Calculated properties

formula, space group, theory, result, experiment
ZrTi2, P6/mmm, r²SCAN+DMFT at 600 K with a fixed double counting, "smaller of the magnetic-ion shares of the valence and conduction band edge states in DMFT, taken as 0 when no gap exists or a wide band sets it 0.00 %", -
tetragonal In₄Sn₄Bi, "I4/mmm, No. 139", r2SCAN, unscreened intraband plasma energy 7.74 eV; lowest plasmon energy 12.06 eV; Q_LSP (−ε′/ε″) at 633 nm 1.5; solar energy absorption of an opaque layer 14 %; T_vis of a 10 nm film 11 %; spectral width of the indefinite-permittivity range 0.00 eV, -
triclinic C₁₆H₂₂Br₆F₂N₂Sn, "P1̄, No. 2", LDA, V/N 11.4 Å3/atom, "volume = 12.91 Å³/atom (296 K, diffraction)"
trigonal SnMo₃S₅Te₃, "P3m1, No. 156", rVV10, calculated Eg 0.00 eV, -